DFT results

Ra3PdNH3 (P63/m) by r²SCAN => E_form -0.46 eV atom⁻¹
Cu5Cs18O6Te6 (P1, triclinic) by HSE => E_g^HSE06 0.58 eV
BaLiBr3 (Cmcm, orthorhombic) by HSEsol => computed smallest valence-to-conduction band separation at the same k-point 5.33 eV, density 4.56 g/cm^3
Cs2TeSeS (Cc, monoclinic) by GLLB-SC => computed ΔE_g (smallest vertical gap minus band gap, GLLB-SC) 0.02 eV
AgRb2PO4 (P2_1/m, monoclinic) by GGA-PBEsol => cell volume per atom 16.3 Å³/atom
AgPt5P (P4/mmm, tetragonal) by r²SCAN => cell volume per atom 15.5 Å³/atom
Li2Se (P4_2/mnm, tetragonal) by r2SCAN+rVV10 => computed smallest valence-to-conduction band separation at the same k-point 2.86 eV
CaNaF3 (R3c, rhombohedral) by r2SCAN+rVV10 => frequency of the lowest Γ-point optical mode 155 1/cm, ω_max(Γ) with LO–TO splitting 497 1/cm
CaO, under 16 GPa by rigid-ion Morse (force field) => cell volume per atom 12.3 Å³/atom [observed: CaO (Fm-3m) at ambient pressure: volume = 13.91 Å³/atom (diffraction)]
CdCl2 (R-3m, rhombohedral) by PBE+D3(BJ) => lattice constant a 3.858 Å, unit-cell edge length c 17.46 Å, density 4.057 g/cm^3, average distance from each atom to its closest neighbor 2.655 Å, distance from cadmium to the closest atom in its first coordination shell 2.655 Å, longest Cd–X distance (X = first-shell neighbor) 2.655 Å [observed: a = 3.854 Å (CdCl2 type), density = 4.047 g/cm³ (298 K, specific gravity)]
TlBr (P63/mmc) by r2SCAN+rVV10 => density 6.56 g/cm^3, energy above the lowest-energy combination of other phases 36 meV atom⁻¹, cohesive energy 2.82 eV atom⁻¹ [observed: TlBr (B2, Pm-3m): density = 7.557 g/cm³; TlBr (Pm-3m): cohesive energy = 2.4 eV per atom]
Pt2Ca2Ge (C2/c, monoclinic) by r2SCAN, from the optical spectrum => Drude plasma frequency 3.59 eV